First-principles data

Task: estimate the r2SCAN+rVV10 result for orthorhombic praseodymium lutetium selenide PrLuSe3 [Cmcm, orthorhombic].
Answer: enthalpy of formation -2.18 eV atom⁻¹

Task: estimate the DFT-r2SCAN result for Ba2CdF6 [Immm].
Answer: electron effective mass m_e* along the a direction 0.56 m_0, conduction-band effective mass along b 0.63 m_0 and electron effective mass along c 0.66 m_0

Task: estimate the DFT-r2SCAN result for orthorhombic Zr-Nb-Al compound ZrNbAl6 [Cmmm, orthorhombic].
Answer: shear modulus G 104 GPa and elastic modulus (E) 243 GPa

Q: What does r2SCAN+rVV10 give for the tetragonal Bi2OS2(001)/antifluorite Li2O(111) interface?
A: The work of interfacial separation is 0.360 J/m^2, the shortest distance across the interface is 2.63 angstrom and the interface dipole potential is 0.437 eV.

Q: What does BLYP give for KCN [Pmmn]?
A: The cell length a is 4.308 angstrom, the b is 6.351 angstrom and the cell parameter along the c axis is 5.373 angstrom.
Experimentally, it has a = 4.187 Å (45 K, time-of-flight neutron powder diffraction, on the paper's own axes).

Q: What does DFT-r2SCAN give for orthorhombic Fe-Rh-Zn compound Fe5Rh6Zn [Immm, orthorhombic]?
A: The bare plasma frequency ω_pl is 4.71 eV, the Fermi velocity v_F (rms) is 4.43 ×10⁵ m/s, the resistivity–mean free path product (ρλ) is 15.7 ×10⁻¹⁶ Ω m², the ω_p,min is 4.62 eV, the largest principal value of ω_p is 4.84 eV and the figure of merit ρλ along the optimal transport axis is 13.5 ×10⁻¹⁶ Ω m².

Q: What does AM05 give for ZrTe [P-6m2] (-3% uniaxial strain along [1-100])?
A: The computed band-gap energy is 0.00 eV.

Q: What does DFT-r2SCAN give for orthorhombic potassium copper chloride K2CuCl [Cmcm, orthorhombic] (on the lattice of K2CuBr) (remark: doubtful: a control may not isolate what it is meant to, or may not be quite as described)?
A: The frequency of the lowest Γ-point optical mode (negative values denote imaginary frequencies) is 29.93 cm^-1.

Q: What does r2SCAN+rVV10 give for the cubic LuMg(100)/cubic GaAs(100) interface?
A: The shortest distance across the interface is 2.66 angstrom and the interface dipole potential is -1.88 eV.

Q: What does DFT-r2SCAN give for triclinic KC2O2N5 [P-1, triclinic]?
A: The average volume per atom is 13.0 A^3/atom.
Experiment gives it a volume of 12.72 Å³/atom (100 K, diffraction).

Q: What does r2SCAN with HSE06 band edges give for a Cl_S center in monoclinic indium sulfide In6S7 [P2_1/m, monoclinic] (site 2e at 0.83 0.25 0.97, in the growth that favours it most)?
A: The E_form (E_F at midgap) is 0.26 eV.

Task: estimate the DFT-HSE06 result for the (100) face of orthorhombic gallium sulfide Ga2S3 [Imm2, orthorhombic] (terminated by Ga2S3 over Ga2S3, from the bulk band edges).
Answer: surface ionisation energy 6.55 eV

Task: estimate the r2SCAN+rVV10 result for δ-Cd(IO3)2.
Answer: main component V_zz of the EFG tensor at Cd -2.74 ×10²¹ V/m² and asymmetry parameter of the electric field gradient at Cd 0.34

Q: What does DFT-r2SCAN give for trigonal Rb2W3O9(TeO3) [P31c, trigonal] (at 300 K)?
A: The phonon frequency below which 50% of the heat is carried for a grain size of 100 nm is 64 cm^-1 and the phonon frequency below which 90% of the heat is carried for a grain size of 100 nm is 329 cm^-1.

Q: What does HSE06+SOC give for AgBiS2 [R-3m]?
A: The S (undoped, 600 K) is 130 uV/K and the S (undoped, 900 K) is 148 uV/K.

Task: estimate the DFT-r2SCAN result for Ba2AlSi [Amm2].
Answer: spectral position of the reflectivity minimum 610 nm and reflectance at the dip minimum 38 %

Q: What does DFT-r2SCAN give for orthorhombic barium palladium germanide BaPd5Ge2 [Immm, orthorhombic]?
A: The bulk elastic modulus is 96 GPa.

Task: estimate the anisotropic Eliashberg theory in PBEsol result for V5WSi2 [P-4m2].
Answer: anisotropic Eliashberg T_c 22.9 K

Task: estimate the DFT-r2SCAN result for rhombohedral scandium hafnium nitride ScHf4N5 [R-3m, rhombohedral].
Answer: Sc 3d partial density of states at the Fermi level per eV per Sc atom 0.36, Hf 5d partial density of states at the Fermi level per eV per Hf atom 0.47 and N 2p partial density of states at the Fermi level per eV per N atom 0.094

Q: What does r2SCAN+rVV10 give for SrPdSb2 [Cmcm]?
A: The stiffness coefficient c11 is 76.1 GPa, the stiffness coefficient c12 is 53.9 GPa, the stiffness coefficient c13 is 41.2 GPa, the stiffness coefficient c22 is 108 GPa, the stiffness coefficient c23 is 60.1 GPa and the stiffness coefficient c33 is 109 GPa.

Task: estimate the DFT-r2SCAN result for monoclinic iron cobalt boride FeCo3B4 [Pm, monoclinic].
Answer: average volume per atom 7.7 A^3/atom

Q: What does DFT-r2SCAN give for tetragonal Y-Zr-Zn compound Y2ZrZn [P4/mmm, tetragonal]?
A: The interband contribution to ε_2 at 0.5 eV is 59, the interband contribution to ε_2 at 0.75 eV is 60, the interband contribution to ε_2 at 1 eV is 49, the interband contribution to ε_2 at 1.25 eV is 30, the interband contribution to ε_2 at 1.5 eV is 18 and the interband contribution to ε_2 at 2 eV is 15.

Q: What does DFT-r2SCAN give for monoclinic lanthanum yttrium neptunium oxide La2YNpO8 [P2/m, monoclinic]?
A: The E_hull is 76 meV per atom, the atomisation energy per atom is 6.65 eV atom⁻¹, the crystallographic density D_x is 7.25 g/cm3 and the heat of formation with spin-orbit effects included is -3.424 eV atom⁻¹.

Q: What does HISS give for YSi3 [Cmcm]?
A: The average volume per atom is 18.7 A^3/atom.